Computed values

compound	space group	case	functional	remark	result	observed
triclinic K$_2$CuSbCl$_6$	P1	-	r2SCAN+rVV10	-	m$_e$* at 10° from [101] 0.39 m₀; electron effective mass at 9° from the normal to the ac plane 1.8 m₀; m$_e$* at 19° from [10$\bar{1}$] 3.6 m₀	-
orthorhombic C$_2$H$_7$IN$_6$	Pna2$_1$	-	r2SCAN+rVV10	-	nearest-neighbour bond length d(H–N) 1.02 Å; nearest-neighbour bond length d(C–H) 1.09 Å; N–N nearest-neighbor distance 1.27 Å; nearest-neighbour bond length d(C–N) 1.31 Å; nearest-neighbour bond length d(H–I) 2.51 Å	-
HoPO4	I41/amd	-	MS2, Reuss's bound, as under hydrostatic pressure	-	bulk elastic modulus 148 GPa	bulk modulus 152 GPa (zircon, single crystal, 300 K, high-pressure single-crystal XRD)
Sc2TaC3	Immm	-	r²SCAN	-	shear modulus of elasticity 145 GPa; elastic modulus 355 GPa	-
rhombohedral Zn$_2$InSbO$_6$	R3	-	r²SCAN	-	average volume per atom 11.3 Å³ per atom	-
TaSn2	P6422	(0001) surface, 14.8 Å film	HSEsol+SOC	doubtful: it includes the strain energy of another functional's geometry	surface energy per unit area 1.49 J/m²	-
orthorhombic Ba$_2$MoN$_3$	Cmce	double counting: following, bands: r2scan, kelvin: 600	r2SCAN+DMFT at 600 K	-	percentage of magnetic-ion-derived states at the poorer edge of the DMFT gap E$_g$, reported as 0 if E$_g$ is zero or set by a wide band 0.00 %	-
FrRbSe2	P-62m	-	r2SCAN+rVV10	-	electric field gradient V$_{zz}$ at Fr -3.79 ×10²¹ V/m²; quadrupole asymmetry parameter for francium 0.05; electric field gradient V$_{zz}$ at Rb -0.77 ×10²¹ V/m²; quadrupole asymmetry parameter for rubidium 0.67; unsigned quadrupole coupling constant (QCC) of Rb 2.48 MHz; highest Rb NQR frequency 1.33 MHz	-
monoclinic Sr$_2$V$_3$O$_9$	Cc	-	HSE06	-	computed min. direct gap 3.15 eV	-
molybdenum disulfide (0001) [R3m]/Ca$_3$GeO(110) [Imma] interface	-	-	r2SCAN+rVV10 with HSE06 band edges	-	valence band offset ΔE$_v$ (positive if lower in the substrate) -0.995 eV; conduction band offset ΔE$_c$ (positive if lower in the substrate) -0.194 eV	-
monoclinic V$_2$Te$_9$	C2/c	-	HSE06	-	computed energy band gap 0.81 eV	-
rhombohedral YOH	R$\bar{3}$m	-	HSE06	-	computed energy band gap 4.07 eV	YOH (fcc): optical gap 3.6 eV (film, direct allowed transitions, approximate value)
hexagonal SrAgSi	P6$_3$/mmc	-	r²SCAN	-	average volume per atom 25.3 Å³ per atom	-
monoclinic Ca$_5$Au$_2$	C2/c	-	r²SCAN	-	elastic tensor component C$_{11}$ 41.2 GPa; elastic tensor component C$_{12}$ 19.5 GPa; elastic tensor component C$_{13}$ 25.1 GPa; elastic tensor component C$_{22}$ 47.9 GPa; elastic tensor component C$_{23}$ 28.7 GPa; elastic tensor component C$_{33}$ 51.4 GPa	-
tetragonal Ni$_{15}$SnSb$_4$	P4/mmm	-	r²SCAN	-	formation energy from the elements -0.10 eV/atom	-
cubic TiCrIrZn	F$\bar{4}$3m	(110) surface, film thickness 10.7 Å	LDA	-	workfunction 4.89 eV	-
orthorhombic Ca$_3$Ag$_3$Zn$_2$	Cmcm	-	r²SCAN	-	Ca 3d projected DOS at the Fermi level (states/eV per Ca atom) 0.45; Ag 4d projected DOS at the Fermi level (states/eV per Ag atom) 0.028; Zn 3d projected DOS at the Fermi level (states/eV per Zn atom) 0.004	-
cobalt monosilicide (100) [P2$_1$3] covered by thorium monoselenide (100) [Fm$\bar{3}$m]	-	-	r2SCAN+rVV10	-	work of interfacial separation 2.76 J/m²; minimum distance across the interface d$_{min}$ 2.49 Å; contact potential difference Φ(film) − Φ(substrate) -1.95 eV	-
orthorhombic LaYTe$_3$	Cmcm	nitrogen atom occupying a tellurium lattice site, 4c site at fractional coordinates (0, 0.91, 0.25), growth optimized for forming this defect	r2SCAN+rVV10 with HSE06 band edges	-	defect formation energy ΔH$_D$,q (q = 0, E$_F$ = E$_V$) 1.61 eV; defect formation energy ΔH$_D$,q (q = -1, E$_F$ = E$_V$) 1.63 eV	-
PbBeSiO4	Cm	-	r²SCAN	-	formation energy from the elements -2.54 eV/atom	-
trigonal Li$_2$SnCl$_6$	P$\bar{3}$1m	-	r2SCAN+rVV10	-	magnetic moment 0.00 μB/atom	-
tetragonal Sc$_4$ZrAg	P4/mmm	-	r2SCAN+SOC	-	density of states within about 0.2 eV of the Fermi energy 1.389 states/eV per atom	-
tetragonal ZrNbMn	I4mm	-	r²SCAN	-	hyperbolic bandwidth 0.00 eV; ⟨ε$_2$^inter⟩ (800–2500 nm) 54	-
cubic TiFe$_4$Sn	F$\bar{4}$3m	(110) surface, terminated by a half-occupied layer of Fe over TiFe$_2$Sn	r²SCAN	-	surface energy per unit area 1.95 J/m²	-
Sr2Ca6Mn8O21	P1	-	r2SCAN+U	-	magnetic polarization J 0.79 T; spin polarization at the Fermi level 100 %	-
monoclinic TaNbIr$_2$Ge$_2$	Pm	-	r²SCAN	-	formation energy from the elements -0.72 eV/atom	-
tetragonal CuAlCl$_4$	P$\bar{4}$2c	-	HSE06	-	electronic part of the relative permittivity (ε$_{el}$) 2.80; refraction index 1.67; Δn 0.032; reflectance in the transparent region below the gap 0.063; electronic polarizability volume 13.2 Å³ per formula unit	-
tetragonal Ca$_2$Au$_3$Zn$_4$Ga	P$\bar{4}$m2	-	r²SCAN	-	hyperbolic bandwidth 0.00 eV; ⟨ε$_2$^inter⟩ (800–2500 nm) 41	-
orthorhombic NpOsSi	Pnma	-	r²SCAN	-	average Bader volume per Np atom 19.1 Å³; average Bader volume per Os atom 21.0 Å³; average Bader volume per Si atom 13.4 Å³	-
RbNaCa2Cl6	R3	-	r2SCAN+rVV10	-	computed min. direct gap 5.98 eV	-
monoclinic IrRhPt$_{10}$	C2/m	-	r2SCAN+D3(BJ)-ATM	-	formation energy from the elements 0.02 eV/atom	-
CsBi3S5	Pnma	-	r2SCAN+SOC	-	spin-orbit-induced spin splitting in the valence band 0.00 meV; spin-splitting parameter α of the valence band 0.00 eV Å; energy separation of the spin-split conduction bands 0.00 meV; linear spin-splitting coefficient of the conduction band 0.00 eV Å	-